* orthorhombic ZnSb in Pbca: AM05 elastic tensor component C33 94.4 GPa, elastic tensor component C44 20.1 GPa, elastic tensor component C66 33.6 GPa
* 1T-NbSe2 in P-3m1, at 2 GPa: r2SCAN+D3(BJ) cell volume per atom 20.9 Å^3/atom; vs expt.: NbSe2 (P-6m2) at ambient pressure: volume = 21.56 Å³/atom (diffraction)
* In2MoO6 in P321: r2SCAN formation enthalpy -1.92 eV atom⁻¹
* platinum palladium silicide (Pt2PdSi) in Fmmm, with the lattice vectors of Pt2PdAl: LDA electronic DOS in a window of about ±0.2 eV centered on the Fermi energy 0.261 states/eV per atom
* magnesium mercury tin arsenide (MgHgSn2As4) in I-4, Vac_As defect: r2SCAN+rVV10 with HSE06 band edges (remark: further charges may be stable) no. of unpaired electrons for defect charge 0 1, no. of unpaired electrons for defect charge -1 0.00
* lanthanum platinum silicide (LaPtSi) in P-6m2: r2SCAN calculated band gap including spin-orbit coupling 0.00 eV; vs expt.: LaPtSi (tI12, I41md): band gap = 0 eV (a metal, no gap)
* Ga2AlPAs2 in P3m1, at 2 gigapascals: HSE06 calculated electronic band gap 1.90 eV
* AlPt intermetallic in Pmma, with the lattice vectors of CoPt: PBEsol+SOC electronic DOS in a window of about ±0.4 eV centered on the Fermi energy 0.276 states/eV per atom